Ca3Co2O6 (R-3c, hexagonal axes, Z = 6, powder, 295 K, Powder X-ray diffraction) | measured | volume of the unit cell 739.3 Å³
BeSO4 (tetragonal, I-4, 12 atoms per cell) | measured | volume of the unit cell 139.1 Å³